Calculated properties

DFT-r2SCAN gives NaSiP (Cmcm) a volume of 20.0 A^3/atom.
DFT (LDA) gives Pb2MgSe2Te (No. 71) a volume of 26.7 A^3/atom.
PET-OMat-S (machine-learned potential) predicts that InOF (P21/c) (remark: doubtful) has a volume of 13.2 A^3/atom. In experiments on InOF (Fddd), the volume is 12.48 Å³/atom (diffraction).
DFT-r2SCAN predicts that Zr2NbFe5B2 (No. 127) has a volume of 11.8 A^3/atom.